Laboratory data

formula	cell volume (measured) [Å³]
Co2B (CuAl2 type (C16), I4/mcm, Z = 4)	106
NbIr3 (Pm-3m, 4 atoms per cell, diffraction)	59
C6H13BrNO (P-1, Z = 2, 173 K, diffraction)	398
La2C3 (I-43d, 40 atoms per cell, 300 K, time-of-flight neutron powder diffraction)	684
Li2Te (anti-fluorite, Fm-3m, Z = 4, 298 K)	277
Li2TiGeO5 (P4/nmm, 18 atoms per cell, X-ray powder diffraction)	194
VB2 (P6/mmm, 3 atoms per cell, diffraction)	23
PaH3 (β (β-W type), Pm-3n, Z = 8)	294
BaTiO3 (Pm-3m, 5 atoms per cell, diffraction)	64
LiHC2O2 (P-1, Z = 2, 120 K, diffraction)	117
VBe2 (hexagonal, P63/mmc, 12 atoms per cell)	120
FeC2O6N10H12 (P-1, Z = 1, 273 K, diffraction)	304
C3H4O2 (P1, Z = 2, 293 K, diffraction)	166
PH5AuC5ClO (Fdd2, 224 atoms per cell, 103 K, diffraction)	2840
Cu2Te (high-temperature fcc, Fm-3m, 12 atoms per cell, 913 K, sample with 35 at.% Te, X-ray diffraction)	228
U3Sb4Pd3 (I-43d, 40 atoms per cell)	908
TlBiSe2 (rhombohedral, R-3m, hexagonal axes, Z = 3)	348
K2TaCuSe4 (Fddd, Z = 8, 293 K, diffraction)	1850
CONBr (P212121, Z = 8, 90 K, diffraction)	585
CoC6O4N5H13Cl2 (P-1, 62 atoms per cell, 298 K, diffraction)	620
MnZnSb (ZrSiSe type, P4/nmm, Z = 2, refined occupancies Mn 0.889, Zn 0.942, X-ray diffraction)	108
Na5B2P3O13 (P21, Z = 2, diffraction)	542
Be3Al2Si6O18 (P6/mcc, Z = 2, diffraction)	675
LaAgSb2 (tetragonal high-temperature phase, P4/nmm, Z = 2)	209